{"compound": "Li2PdPt", "space_group": "R-3m", "method": "optB86b-vdW", "density ρ [g cm⁻³]": 9.55, "energy relative to the most stable decomposition products [meV/atom]": 6, "electronic DOS g(E_F) [per eV per atom]": 0.32}
{"compound": "TiCuSb", "space_group": "Cmcm", "method": "DFT (r2SCAN)", "volume per atom [Å³ per atom]": 16.9}
{"compound": "defect chalcopyrite cadmium thiogallate", "method": "a calculation of effective masses (r²SCAN on HSE06's structure, without spin-orbit coupling)", "average hole effective mass (r2SCAN) [m_0]": 1.35, "DOS effective mass of electrons m_de [m_0]": 0.24, "minimum directional electron effective mass [m_0]": 0.23, "heaviest principal electron mass [m_0]": 0.28, "splitting between the lowest and next conduction bands at the conduction band minimum [eV]": 1.26, "hole density-of-states effective mass [m_0]": 3.90, "experiment": "hole mass 0.59 m_e (single crystal, 10 K, analysis of measured exciton spectra), electron mass 0.21 m_e (single crystal, along c, 10 K, analysis of measured exciton spectra)"}
{"compound": "Cu₂B₆S₃", "space_group": "I4₁22", "method": "r²SCANh", "computed band gap [eV]": 2.28}
{"compound": "Lu₂OH₂I₂", "space_group": "R3m", "method": "r²SCAN+D3", "ΔE_f [eV per atom]": -1.78}
{"compound": "Mn₃FeTe₄", "space_group": "P3̄m1", "method": "optB88-vdW", "remark": "doubtful: it includes the strain energy of another functional's geometry", "ΔE_f [eV per atom]": 0.12}
{"compound": "SmAu₂Ge₂", "space_group": "P4/nmm", "method": "DFT-PBEsol", "energy to promote an f electron to empty band states (Hubbard-I limit) [eV]": 6.2}
{"compound": "LiNi₂FeO₄", "space_group": "I4/mmm", "method": "r²SCAN+U", "ΔE_f [eV per atom]": -1.58}
{"compound": "CsRbCl2", "space_group": "P4/mmm", "method": "the Bethe-Salpeter equation (on r²SCAN's bands)", "S_1 exciton binding energy (BSE) [eV]": 0.942, "energy separation from S_1 to the first bright excitonic state [meV]": 0.000, "E(first non-dark singlet) − E(S_1) [meV]": 0.000, "total oscillator strength of the lowest bright exciton [per nm³]": 3.69, "oscillator strength of the first bright exciton along its strongest polarization direction [per nm³]": 5.5, "energy of the lowest singlet exciton relative to the lowest triplet [meV]": 146.0}
{"compound": "Ag3AsBr6", "space_group": "C2/m", "method": "hybrid DFT (HSE06)", "computed band gap [eV]": 2.54}
{"compound": "wurtzite aluminium phosphide", "method": "rSCAN", "CBM effective mass [m_0]": 0.32}
{"compound": "HfGeN₂", "space_group": "R3m", "method": "rVV10", "computed lowest direct bandgap [eV]": 1.454}